Simulation summary

Within HSE, tetragonal Ge₂HfNi₂ (I4/mmm, no. 139) is found to have a calculated bandgap of 0.0 eV.
Within vdW-DF3-opt2, hexagonal perovskite Ba₅Nb₄O₁₅ is found to have a calculated bandgap of 2.7 eV. Experimentally, Ba5Nb4O15 (P-3m1) has a band gap of 3.59 eV (powder, UV-vis diffuse reflectance).
Al3P2Sb (P3m1) (-0.8% uniaxial strain along [11-20]) was studied in r²SCAN0, where its calculated bandgap equals 1.6 eV.
Within r²SCAN+U, rhombohedral CrF₆Sr (R3̄, no. 148) is found to have a calculated bandgap of 1.1 eV.
Within RS-DDH, tetragonal AgGaSe₄Si (I4̄, no. 82) is found to have a calculated bandgap of 2.6 eV. In the lab, AgGaSe4Si (orthorhombic) shows a band gap of 2.33 eV (300 K).
triclinic C₃₀H₄₀FeN₂S₆ (P1̄, no. 2) was studied in HSE, where its calculated bandgap equals 0.8 eV.
tetragonal CuNpOP (P4/nmm, no. 129) (+2.4% uniaxial strain along [001]) was studied in r²SCAN, where its calculated bandgap equals 0.0 eV.
Within PBE0+SOC, monoclinic ordered KC₂N₂I₀.₅Br₀.₅ (C2/m, no. 12) is found to have a calculated bandgap of 6.4 eV.
Within HSE, LaRh2GeBi (P4/nmm) is found to have a calculated bandgap of 0.0 eV.
tetragonal Ba₂Gd₂O₅ (P4mm, no. 99) was studied in HSE, where its calculated bandgap equals 3.9 eV.
monoclinic BaCaF₈Sn (Cm, no. 8) was studied in PBEsol+D3(BJ), where its calculated bandgap equals 4.3 eV.
Co3Se4 (C2/m) was studied in HSE, where its calculated bandgap equals 0.2 eV.
tetragonal B₅N₄Sb (I4̄, no. 82) was studied in HSE, where its calculated bandgap equals 3.6 eV.
orthorhombic BaO₃Pt (Cmcm, no. 63) was studied in HSE, where its calculated bandgap equals 2.4 eV.
orthorhombic AlBrH (Immm, no. 71) (on the lattice of TlHBr) was studied in r²SCAN, where its calculated bandgap equals 2.2 eV.
Within HSE06, corrected for spin-orbit coupling, triclinic InP₂Se₆Tl (P1̄, no. 2) (remark: it relaxed far from the starting structure) is found to have a calculated bandgap of 2.4 eV.